CuPt-ordered GaAlAs2 [R3m]; TASK; calculated offset of the lowest direct gap above the band gap from the TASK meta-GGA 0.00 eV
HfAg [Pmma, #51]; PBEsol; compression modulus 126 GPa
Fr₂SnTeS₂ [C2/m, #12]; r²SCAN+rVV10; E_hull 0.0 meV atom⁻¹; ρ 5.17 g cm⁻³; heat of formation with spin-orbit effects included -1.025 eV atom⁻¹
Ti₃WO₈ [P2, #3]; CHGNet 0.3.0 (machine-learned potential); maximum phonon frequency at Γ (simulation cell) 642.2 cm-1
ordered Rb₀.₅Na₀.₅ZnAs [P3̄m1, #164], on the lattice of RbNaZn2P2; evGW0@PBEsol; calculated band gap 1.25 eV
RbPb₂Br₅ [I4/mcm, #140]; AM05; length of lattice vector a 8.421 Å; length of lattice vector c 15.291 Å; vs experiment: a = 8.445, c = 14.593 Å (tetragonal (NH4)Pb2Br5 type, 300 K, synchrotron X-ray powder diffraction)
CdSc₂O₄ [Fd3̄m, #227], at 4 GPa; PBEsol; electron band mass 0.36 m₀
PtSbS [P213]; the RPA on formation and cohesion (on r²SCAN's orbitals); RPA atomization energy per atom 4.12 eV atom⁻¹; RPA energy of formation ΔEf -0.43 eV atom⁻¹
C₁₄H₁₂BBrN₂O₂ [C2/m, #12]; r²SCAN+rVV10; electron effective mass along the b axis 7.7 m₀
Sr₂Ag₃Sn₄Ge [P4̄m2, #115]; r2SCAN; plasma frequency ωp 3.39 eV; Fermi-surface rms average of vF 5.79 ×10⁵ m/s; bulk resistivity × electron mean free path 28.4 ×10⁻¹⁶ Ω m²; lowest plasma frequency ωp 1.63 eV; maximum plasma energy ħω_p 3.99 eV; best-axis ρλ 21.5 ×10⁻¹⁶ Ω m²
LaAgTeSe [P2₁/c, #14]; r²SCAN+rVV10 and r²SCAN; conduction-band Fröhlich electron–phonon coupling constant 0.863; electron polaron binding energy 16 meV; polaron mass for electrons 0.40 m₀; Fröhlich α (holes) 0.875; E_bind of the hole polaron 17 meV; effective mass of the hole polaron 0.40 m₀
ordered Rb₀.₅Li₀.₅C [P4/nmm, #129]; HSE06; calculated band gap 5.27 eV